Calculated properties

According to optB88-vdW, B2 ZrRu (space group Pm-3m) has an atomic volume of 17 Å^3/atom. Experiment gives it a volume of 17.21 Å³/atom (diffraction). According to PET-OMAD-S+D3(BJ) (machine-learned potential), rhombohedral bismuth aluminum selenide Bi₃AlSe₆ (space group R3m) (remark: without LO-TO splitting) has a maximum zone-center phonon frequency (no LO-TO splitting) of 312 cm⁻¹. At the r2SCAN+rVV10 shifted to the HSE06 gap level, monoclinic strontium yttrium silver selenide Sr₂YAgSe₄ (space group P2/m) shows a long-wavelength limit of the optical refractive index n_∞ of 2.43, an optical dielectric constant of 5.92, a n(589 nm) of 2.62, a long-wavelength birefringence of 0.058, an optical birefringence at 589 nm of 0.087 and a direct absorption edge (α = 1 μm⁻¹) of 2.76 eV. At the r2SCAN+rVV10 level, orthorhombic strontium cerium sulfide Sr₃CeS₇ (space group Imm2) shows a Bader volume averaged over Sr sites of 18.7 Å^3, a Bader volume averaged over Ce sites of 17.6 Å^3 and a Bader volume averaged over S sites of 28.7 Å^3.